Computed values

DD-RSH-CAM gives the point defect Ptᵢ in Pt2 S6 Sn1 (space group C2/m) (remark: further charges may be stable) a (0/+1) level relative to the valence band maximum of 1.14 eV and a (0/+1) level's depth below the conduction band minimum of 0.86 eV. r2SCAN+rVV10 gives Cl6 Ir1 Zn1 (space group C2) a μ_0M_s of 0.065 T and a spin polarisation at the Fermi level of -98 %. r2SCAN+U gives Ni1 O8 P2 Sr1 Zn1 (space group P1̄) a bulk modulus B of 92 GPa. HSE06 with spin–orbit coupling predicts that holes in SrAlSi5O2N7 (space group P1) has a thermoelectric power at 900 K and a carrier density of 1e+18 cm⁻³ of 738 μV/K, a thermoelectric power at 900 K and a carrier density of 1e+19 cm⁻³ of 540 μV/K, a thermoelectric power at 900 K and a carrier density of 1e+20 cm⁻³ of 343 μV/K and a thermoelectric power at 900 K and a carrier density of 1e+21 cm⁻³ of 154 μV/K. PBEsol predicts that Al1 Mo1 W4 (space group P4/mmm) has an E_f of 0.10 eV atom⁻¹. HSE06 predicts that KMnThS3 (space group Cmcm) has a calculated electronic band gap of 0.00 eV. r2SCAN+rVV10 gives Pt1 S1 Se5 Sn2 (space group P3m1) a m_e* of 0.35 mₑ. PBEsol gives Cu1 Ir1 Ti1 (space group Cmcm) (at the lattice parameters of ZrIrCu) a calculated electronic band gap of 0.00 eV. HSE06 predicts that Al1 Li2 O4 V1 (space group P1̄) has a maximum magnitude of the atomic-sphere moment μ(V) of 1.53 μB. r2SCAN+rVV10 gives BaC2S2O6F6 (space group C2/c) a barium electric field gradient (V_zz) of 7.38 ×10²¹ V/m², an EFG asymmetry (Ba) of 0.26, a magnitude of the Ba quadrupole coupling constant of 42.1 MHz, a highest nuclear quadrupole resonance frequency of barium of 21.3 MHz, a carbon electric field gradient (V_zz) of -3.29 ×10²¹ V/m² and an EFG asymmetry (C) of 0.06. PET-OMat-S (machine-learned potential) gives Co3 Ti5 (space group P4/mmm) a volume of 14.0 A^3/atom. HISS predicts that a neutral C vacancy (site 3 of 3) in TiTa3Nb2C3 (space group P3m1) (36-atom cell) has a mean density of states in a window of roughly ±0.4 eV centred on E_F of 0.294 states/eV per atom. r2SCAN+U gives Hg2Ni3TeO8 (space group P4332) (temperature: 300) (remark: without scattering by spins) a r2SCAN+U Boltzmann-transport lattice thermal conductivity κ_l along the highest-κ direction at 300 K of 1.07 W/mK, an orientation-averaged κ_ph at 300 K with all elements monoisotopic (Boltzmann transport, r2SCAN with a Hubbard U correction) of 1.08 W/mK, a BTE-calculated LTC along the a axis at 300 K using r2SCAN+U of 1.07 W/mK, a lattice thermal conductivity along the b axis at 300 K (BTE, r2SCAN+U) of 1.07 W/mK and a lattice thermal conductivity along the c axis at 300 K (BTE, r2SCAN+U) of 1.07 W/mK. r²SCAN predicts that N9 Si3 Y5 (space group Cmce) has a ρ of 5.06 g/cm3, an energy above the lowest-energy combination of other phases of 75 meV atom⁻¹ and a cohesive energy E_c of 6.20 eV atom⁻¹. In the lab, Ta3Pt (Pm-3n) shows a band gap of 0 eV (A15, a metal, no gap). optB88-vdW predicts that Ta3Pt (space group Pm-3n) has a calculated electronic band gap of 0.00 eV. r2SCAN+rVV10 predicts that C₉H₁₆BNS (space group Cc) has a boron electric field gradient (V_zz) of -1.71 ×10²¹ V/m², an EFG asymmetry (B) of 0.76, a magnitude of the B quadrupole coupling constant of 1.68 MHz, a highest nuclear quadrupole resonance frequency of boron of 0.917 MHz, a nitrogen electric field gradient (V_zz) of -4.57 ×10²¹ V/m² and an EFG asymmetry (N) of 0.03. r²SCAN predicts that TlGeI3 (space group R-3) (remark: doubtful) has a m_e* of 0.77 mₑ. r2SCAN+rVV10 with HSE06 band edges predicts that the Pm3̄m TmTl(110)/P2/c InNbO₄(110) contact (remark: this method failed a lab check: a barrier's change between two metals on one substrate; 4f levels left out) has a Φ_Bn of 0.682 eV and a Φ_Bp of 4.19 eV. r2SCAN+rVV10 predicts that Fm3̄m Cu(110)/Cmce BaSiN₂(010) (remark: this method failed a lab check: work of separation) has a work of separation of 0.690 J m-2. r2SCAN+U shifted to the HSE06 gap predicts that Mg1 Ni1 O8 W2 (space group P1) has an E_onset (direct absorption, α = 1/μm) of 4.75 eV, a calculated optical absorption onset relative to E_g of 0.08 eV, an E_onset (direct absorption, α = 10/μm) of 4.99 eV, a linear absorption coefficient (direct transitions, 589 nm) of 0.00 per μm and a photovoltaic efficiency limit of a 0.5 μm film from direct optical transitions of 0.0 %. r2SCAN+rVV10 predicts that Ca6 Cu1 N1 (space group C2/m) has a λ at the reflectance dip of 430 nm and a reflectance at the dip of 27 %. r²SCAN gives KTi12Se16 (space group P-1) a G-modulus of 42 GPa and a Young's modulus of 99 GPa. r2SCAN+rVV10 with HSE06 band edges gives MoTe2 on WS2 a conduction band offset E_c(MoTe₂) − E_c(WS₂) of 0.0701 eV. PET-OMat-S (machine-learned potential) gives Ba1 Ga2 Pt1 Zn1 (space group I4̄m2) a volume of 22.5 A^3/atom. r2SCAN+rVV10 with HSE06 band edges predicts that interstitial Se in Al2Se3 (space group Cc) (in the growth that favours it most) has a defect formation enthalpy with the Fermi energy at midgap of 1.33 eV. HSE06 with spin–orbit coupling gives Ba1 Ca1 Sb2 Zn1 (space group Cmc2₁) an intrinsic carrier concentration at 300 K of 5.8e+15 cm^-3, an intrinsic carrier concentration at 600 K of 5.6e+17 cm^-3 and an intrinsic carrier concentration at 900 K of 3.6e+18 cm^-3. r²SCAN gives F6 Fr2 Se1 (space group P3̄m1) a francium electric field gradient (V_zz) of 5.45 ×10²¹ V/m², an EFG asymmetry (Fr) of 0.00, a selenium electric field gradient (V_zz) of 0.32 ×10²¹ V/m², an EFG asymmetry (Se) of 0.00, a fluorine electric field gradient (V_zz) of 13.2 ×10²¹ V/m² and an EFG asymmetry (F) of 0.04. r²SCAN predicts that Al1 Co1 Si1 (space group P2₁/m) has a number of electrons in occupied 3d states per Co atom of 8.1, a centre of gravity of the occupied Co 3d states with respect to the Fermi energy of -2.36 eV, a number of electrons in occupied 3p states per Al atom of 2.1, a centre of gravity of the occupied Al 3p states with respect to the Fermi energy of -4.28 eV, a number of electrons in occupied 3p states per Si atom of 2.8 and a centre of gravity of the occupied Si 3p states with respect to the Fermi energy of -4.73 eV. r2SCAN+U+rVV10 predicts that HgMnBr5 (space group P-1) has an energy above hull (E_hull) of 82 meV atom⁻¹, a ρ of 5.34 g/cm3 and a formation energy per atom including spin-orbit coupling of -0.687 eV atom⁻¹. r2SCAN+rVV10 gives Sn5(BF4)F9 (space group P21/c) a calculated E_g (direct) of 4.23 eV and a calculated E_gap with SO coupling of 4.18 eV. Experimentally, KLuS2 (R-3m) has a volume of 24.61 Å³/atom (301 K, diffraction). mBEEF predicts that potassium lutetium sulfide (space group P3̄m1) has a volume of 25.1 A^3/atom. r²SCAN predicts that Cs2 Ga1 Li3 O4 (space group Ibam) has a G-modulus of 28 GPa and a Young's modulus of 71 GPa.